Computed values

According to r2SCAN+rVV10, tetragonal BaHg2Te4Zn (space group I-42m) has a net moment of 0.0 μB per atom.
According to DFT (PBE), tetragonal AuRuTh (space group P4/nmm) has a density of 14.08 g/cm³, an energy above competing phases of 95 meV/atom, a cohesive energy of 5.81 eV/atom and a states at Fermi level of 0.67 per eV per atom.
According to DFT (r2SCAN), rhombohedral AlGa2LuO6 (space group R3) has a lowest optical phonon at the zone centre (negative if imaginary) of 142.2 cm⁻¹.
At the TPSS level, vacancy-ordered double perovskite rubidium hexachlorozirconate shows a calculated band gap of 3.8 eV.
At the DFT (PBEsol) level, tetragonal TaW2 (space group I4/mmm) shows a transverse speed of sound in a polycrystal of 2.626 km/s and an elastic Debye temperature of 344.9 K.
At the hybrid DFT (HSE06) level, zinc-blende beryllium sulphide shows a calculated least direct gap of 6.81 eV, a density of 2.38 g/cm³ and an energy above competing phases of -1197 meV/atom. In experiments on it, the density is 2.36 g/cm³ (ZnS type).
According to DFT (r2SCAN), cubic AgCa2Zn (space group Fm-3m) has a density of 4.25 g/cm³, an energy above competing phases of 47 meV/atom, a cohesive energy of 2.37 eV/atom and a states at Fermi level of 0.73 per eV per atom.
At the DFT (r2SCAN) level, tetragonal Ga5NpPt (space group P4/mmm) shows a density of 10.06 g/cm³, an energy above competing phases of -12 meV/atom, a cohesive energy of 4.04 eV/atom and a states at Fermi level of 0.34 per eV per atom.
At the hybrid DFT (HSE06) level, alpha-molybdenum pentachloride shows a band gap by HSE06 of 1.36 eV.
According to DFT (PBEsol), rock-salt NaBr (space group Fm-3m) (+3% biaxial strain in the (111) plane, other dimensions held) has a calculated smallest direct gap of 3.839 eV. Measurements on unstrained NaBr (Fm-3m) find a band gap of 7.1 eV.
According to r2SCAN+D4, monoclinic SbSe6Y3 (space group P2_1/m) has a net moment of 0.0 μB per atom.
At the DFT (r2SCAN) level, Ba2SnGeO6 (space group Fm-3m) shows an energy of formation of -2.4 eV per atom.